compound; symmetry; system; theory; remark; result; measured
W4O7; Fd-3m; -; r²SCAN+U; the magnetic order is undecided; total magnetic moment per atom 0.00 Bohr magnetons per atom; -
orthorhombic FeZn2; Cmcm; -; DFT-PBEsol; -; total magnetic moment per atom 0.74 Bohr magnetons per atom; -
monoclinic La3CuAl; C2/m; -; DFT-r2SCAN; -; "CIELAB lightness L* 83; CIELAB a* (+ red, − green) -1; yellowness (b*) 2; CIE 1976 a,b chroma 2"; -
tetragonal ZrAu2; I4/mmm; -; revPBE; -; total magnetic moment per atom 0.07 Bohr magnetons per atom; -
TaTeS; P21/m; -; r²SCAN+rVV10; -; formation energy from the elements -0.77 eV/atom; -
tetragonal U2Co2Sn; P4/mbm; -; DFT-r2SCAN; -; "average volume of uranium atoms by Bader partitioning 20.4 Å^3; average volume of cobalt atoms by Bader partitioning 15.1 Å^3; average volume of tin atoms by Bader partitioning 22.5 Å^3"; -
tetragonal Rh4CuIn3; P4/mmm; -; DFT-r2SCAN; -; density of states at the Fermi level 0.41 per eV per atom; -
cubic In2MnZnF6; Fm-3m; uniaxial [110] strain of -2%; N12; -; maximum site-projected spin moment 4.513 Bohr magnetons; -
rhombohedral CdAlSbSe; R3m; (0001)-plane biaxial strain: -1%; MACE-MPA-0+D3(BJ) (machine-learned potential); -; lowest optical-branch frequency at the BZ center (negative for an imaginary mode) 34.36 cm⁻¹; -
K3SbS4; Cmc21; -; optB86b-vdW; -; "unit cell dimension a 10.597 Å; unit-cell parameter b 11.199 Å; unit-cell parameter c 7.645 Å"; a = 10.712, b = 11.289, c = 7.705 Å (diffraction, on the paper's own axes)
rock salt PbSe; -; -; r²SCAN+rVV10; -; "hull distance 0.0 meV/atom; cohesive energy E_c 3.57 eV/atom; crystallographic density D_x 8.21 g/cm^3; formation energy with SOC -0.563 eV/atom"; cohesive energy = 523 kJ/mol, or 2.71 eV per atom (heats of formation), density = 8.15 g/cm³ (300 K), formation enthalpy = -25.1 kcal/mol (298 K, hot-zone calorimetry)
triclinic KLiAg2Cl6; P1; -; r²SCAN+rVV10; -; formation energy from the elements -1.22 eV/atom; -
RbAgPS3; C2/m; -; r²SCAN+rVV10; -; "d_NN(P–S) 1.99 Å; d_NN(Ag–S) 2.36 Å; d_NN(Rb–S) 3.39 Å"; -
HfNi5Pt6; Cmmm; -; DFT-r2SCAN; -; theoretical energy gap 0.00 eV; -
orthorhombic Ca4FeN4; Ibca; -; DFT-r2SCAN; -; total magnetic moment per atom 0.00 Bohr magnetons per atom; -
tetragonal Sr2Ir4GeSb3; P-4m2; -; DFT-r2SCAN; -; "electron occupation of the 5d subshell per iridium atom 8.3; normalized first moment of the occupied Ir 5d projected density of states about E_F -2.89 eV; electron occupation of the 4s subshell per germanium atom 1.5; normalized first moment of the occupied Ge 4s projected density of states about E_F -8.95 eV; electron occupation of the 4p subshell per germanium atom 2.9; normalized first moment of the occupied Ge 4p projected density of states about E_F -3.60 eV"; -
orthorhombic AgZn2Ga3; Fddd; -; DFT-r2SCAN; -; formation energy from the elements 0.07 eV/atom; -
B2 ZrRu; Pm-3m; -; r²SCAN + spin-orbit coupling; The undoped crystal's own electrons and holes change the coefficient by 10 μV/K or more up to 10²¹ per cm³ at 300 K, up to 10²¹ at 600 K and up to 10²¹ at 900 K, and the second set's often at heavier doping and lower temperature too. Those values hang on the overlap, and on giving electrons and holes the same relaxation time. HSE06 gives these bands no gap; "number density of carriers of each sign without doping at 300 K 3.2e+21 cm^-3; number density of carriers of each sign without doping at 600 K 3.3e+21 cm^-3; number density of carriers of each sign without doping at 900 K 3.3e+21 cm^-3"; -
TlLa15In15IrO48; P1; -; r²SCANh; -; V/N 13.8 Å³/atom; -
BiZn2SbO6; R3; -; DFT-r2SCAN; -; C15 18.5 GPa; -
trigonal MgSb4Te7; P-3m1; -; DFT-HSE06; doubtful: it includes the strain energy of another functional's geometry; formation energy from the elements -0.26 eV/atom; -
BaAgO2; P4/mmm; -; DFT-PBEsol; -; "modulus of elasticity in shear 51 GPa; Young's modulus 130 GPa"; -
Y3Au7Al4; C2/m; -; DFT-r2SCAN; -; V/N 19.4 Å³/atom; -
orthorhombic BaLaAg5Al5; Pmmm; -; DFT-r2SCAN; -; "ε_2^inter(3 eV) 12; ε_2^inter(5 eV) 5.2"; -
trigonal Ba2Au; P-3m1; -; DFT (LDA); -; V/N 44.6 Å³/atom; -
orthorhombic LiCuPuSe3; Cmcm; -; DFT-r2SCAN; -; "n-type DOS effective mass 8.9 m_e; effective DOS N_c (T = 300 K) 6.7e+20 cm^-3; E(next same-spin CB) − E(lowest CB) 0.00 eV; effective hole mass 4.2 m_e; hole DOS effective mass 5.7 m_e; effective valence band density of states (300 K) 3.4e+20 cm^-3"; -
K2SO4; Pnma; -; DFT-r2SCAN; -; "electron Fröhlich coupling constant 4.02; electron-polaron binding energy E_b 161 meV; polaron effective mass m*_p (electron) 1.3 m_e; average LO phonon energy 38 meV"; -
monoclinic C10H12CdN10O4S2; P2_1/c; -; r²SCAN+rVV10; -; "K/G 2.27; longitudinal wave speed c_L 3.87 km s⁻¹; shear wave velocity 2.04 km s⁻¹; Debye velocity 2.28 km s⁻¹; Debye characteristic temperature 304 K; amorphous limit of the lattice thermal conductivity 0.89 W m⁻¹ K⁻¹"; -
TaMn2FeC; P4/mmm; -; DFT-r2SCAN; -; "electron occupation of the 2p subshell per carbon atom 3.4; normalized first moment of the occupied C 2p projected density of states about E_F -5.56 eV"; -
orthorhombic Re3CoOs; Pmma; -; DFT-r2SCAN; the magnetic order is undecided; energy advantage of parallel spin alignment over the best alternative arrangement -58 meV per magnetic atom; -
orthorhombic NiScInTe3; Cmcm; -; r²SCAN+rVV10; -; "electron occupation of the 5p subshell per indium atom 1.3; electron occupation of the 5s subshell per tellurium atom 1.8; normalized first moment of the occupied Te 5s projected density of states about E_F -11.39 eV; electron occupation of the 5p subshell per tellurium atom 4.4; normalized first moment of the occupied Te 5p projected density of states about E_F -2.99 eV"; -
Co3Ni; Pm-3m; -; DFT-r2SCAN; -; formation energy from the elements -0.01 eV/atom; -